Ni3Co3Ga2 [No. 47] was studied in DFT-PBEsol, where its lattice constant a equals 3.460 Å, its lattice constant b equals 3.612 Å, its lattice constant c equals 7.067 Å, its density equals 9.255 g/cm³, its mean distance to the nearest neighbour equals 2.462 Å and its shortest distance from Ga to its first shell of neighbours equals 2.462 Å.
Hf5Os4Co [P4/mmm] (+1.5% biaxial strain in the (001) plane) was studied in DFT-PBEsol, where its lattice constant a equals 3.266 Å, its lattice constant c equals 15.74 Å, its density equals 16.94 g/cm³, its mean distance to the nearest neighbour equals 2.786 Å, its shortest distance from Co to its first shell of neighbours equals 2.752 Å and its longest distance from Co to its first shell of neighbours equals 2.752 Å.
Within DFT-r2SCAN, SrPdSb [P-6m2] (+3% uniaxial strain along [1-100]) is found to have a lattice constant a of 4.648 Å, a lattice constant c of 4.495 Å, a density of 6.387 g/cm³, a mean distance to the nearest neighbour of 2.905 Å, a shortest distance from Sb to its first shell of neighbours of 2.645 Å and a longest distance from Sb to its first shell of neighbours of 2.669 Å.
Within DFT-r2SCAN, Re substituting for Si (site 2 of 2) in Fe2P-type Pd2Si (doped with 5.56% rhenium) is found to have a lattice constant a of 6.567 Å, a lattice constant c of 3.422 Å, a mean distance from the doped site to its 9 nearest neighbours of 2.646 Å and a change in volume per atom of 0.682 %.
Sb substituting for Te in MoSTe [No. 187] (substitution level 1/8) was studied in r2SCAN+D3(BJ), where its lattice constant a equals 3.308 Å, its lattice constant c equals 13.37 Å, its mean distance from the doped site to its 3 nearest neighbours equals 2.761 Å and its change in volume per atom equals -0.889 %.
LaScNi10 [Pmmm] was studied in DFT-r2SCAN, where its lattice constant a equals 3.932 Å, its lattice constant b equals 4.817 Å and its lattice constant c equals 8.396 Å.
S substituting for Te (site 5 of 5) in MgCd4Te5 [No. 160] (substitution level 1/20) was studied in DFT-r2SCAN, where its lattice constant a equals 4.603 Å, its lattice constant c equals 56.21 Å, its mean distance from the doped site to its 4 nearest neighbours equals 2.590 Å and its change in volume per atom equals -1.681 %.
Within DFT-r2SCAN, Sc2IrCu [No. 225] is found to have a lattice constant a of 6.443 Å, a density of 8.583 g/cm³ and a mean distance to the nearest neighbour of 2.790 Å.
Pd8Te [No. 139] (ε_[001] = +1%, uniaxial) was studied in DFT-r2SCAN, where its lattice constant a equals 8.283 Å, its lattice constant c equals 4.092 Å, its density equals 11.58 g/cm³, its mean distance to the nearest neighbour equals 2.747 Å, its shortest distance from Pd to its first shell of neighbours equals 2.745 Å and its longest distance from Pd to its first shell of neighbours equals 2.844 Å.
cubic BaZrO3 [Pm-3m] was studied in DFT-HSE06, where its lattice constant a equals 4.192 Å, its density equals 6.233 g/cm³, its mean distance to the nearest neighbour equals 2.270 Å and its mean distance from Zr to its 6 nearest neighbours equals 2.096 Å. Measurements on it find a = 4.19 Å and a density of 6.26 g/cm³ (cubic, theoretical (X-ray) density).
KRbLaYTe4 [P2/m] (+1.6% biaxial strain in the (001) plane) was studied in DFT-HSE06, where its lattice constant a equals 8.114 Å, its lattice constant b equals 4.684 Å, its lattice constant c equals 8.718 Å, its density equals 4.549 g/cm³, its mean distance to the nearest neighbour equals 3.280 Å and its shortest distance from La to its first shell of neighbours equals 3.231 Å.
Na2In2GeS6 [No. 9] was studied in RPBE, where its lattice constant a equals 12.489 Å, its lattice constant b equals 8.230 Å, its lattice constant c equals 12.771 Å and its cell angle β equals 107.96 degrees. In experiments on it, a = 12.165, b = 7.821, c = 12.236 Å (single crystal, 293 K, single-crystal X-ray diffraction, on the paper's own axes).
Within DFT-r2SCAN, Sn substituting for In (site 1 of 4) in In8P7As [No. 47] (substitution level 1/16) is found to have a lattice constant a of 3.894 Å, a lattice constant b of 7.812 Å, a lattice constant c of 11.06 Å, a mean distance from the doped site to its 6 nearest neighbours of 2.745 Å and a change in volume per atom of 0.189 %.
BaSn2S5 [No. 56] was studied in r2SCANh, where its lattice constant a equals 6.688 Å, its lattice constant b equals 10.719 Å and its lattice constant c equals 11.576 Å. Experiment gives it a = 6.674, b = 10.607, c = 11.394 Å (293 K, diffraction, on the paper's own axes).
GaInAsSb [No. 156] (+1.5% (11-20) biaxial strain) was studied in DFT-r2SCAN, where its lattice constant a equals 4.366 Å, its lattice constant c equals 21.58 Å, its density equals 5.396 g/cm³, its mean distance to the nearest neighbour equals 2.619 Å, its shortest distance from As to its first shell of neighbours equals 2.480 Å and its longest distance from As to its first shell of neighbours equals 2.676 Å.
Within BLYP, AlSb is found to have a lattice constant a of 6.315 Å. Experimentally, it has a = 6.136 Å (sphalerite, 298 K).
LuNiC2 [Amm2] was studied in PBE0, where its lattice constant a equals 3.470 Å, its lattice constant b equals 4.445 Å and its lattice constant c equals 5.948 Å. As measured, it has a = 3.45, b = 4.479, c = 5.986 Å (295 K, powder X-ray diffraction, on the paper's own axes).
Within DFT-r2SCAN, Sr2GeS3 [No. 15] is found to have a lattice constant a of 13.13 Å, a lattice constant b of 5.975 Å, a lattice constant c of 8.338 Å, a density of 3.684 g/cm³, a mean distance to the nearest neighbour of 2.746 Å and a β of the conventional cell of 108.5 °.
Within DFT-r2SCAN, Bi substituting for Sn (site 3 of 3) in Sn4S4Se3Te [No. 8] (substitution level 1/8) is found to have a lattice constant a of 13.54 Å, a lattice constant b of 7.563 Å, a lattice constant c of 7.783 Å, a mean distance from the doped site to its 6 nearest neighbours of 2.889 Å and a change in volume per atom of 1.964 %.
Within DFT-r2SCAN, Ti4O [No. 221] is found to have a lattice constant a of 4.147 Å, a density of 4.830 g/cm³, a mean distance to the nearest neighbour of 2.245 Å and a mean distance from O to its 6 nearest neighbours of 2.074 Å.
body-centered tetragonal In was studied in DFT (LDA), where its lattice constant a equals 3.165 Å and its lattice constant c equals 4.908 Å. Experimentally, it has a = 3.25, c = 4.95 Å (tetragonal, 298 K).
Within DFT-HSE06, Mg2SnS3O [Cm] is found to have a lattice constant a of 14.46 Å, a lattice constant b of 3.645 Å, a lattice constant c of 5.809 Å, a density of 3.099 g/cm³, a mean distance to the nearest neighbour of 2.235 Å and a β of the conventional cell of 102.0 °.
Within DFT-HSE06, AgTlMnTe2 [F222] (at 1 GPa) is found to have a lattice constant a of 6.204 Å, a lattice constant b of 6.199 Å, a lattice constant c of 14.95 Å, a density of 7.188 g/cm³, a mean distance to the nearest neighbour of 2.987 Å and a shortest distance from Te to its first shell of neighbours of 2.816 Å.
Within DFT-r2SCAN, SrSnS3 [No. 221] (12 GPa) is found to have a lattice constant a of 4.775 Å, a density of 4.614 g/cm³, a mean distance to the nearest neighbour of 2.585 Å and a mean distance from the Sr site to its 12 nearest neighbours of 3.376 Å.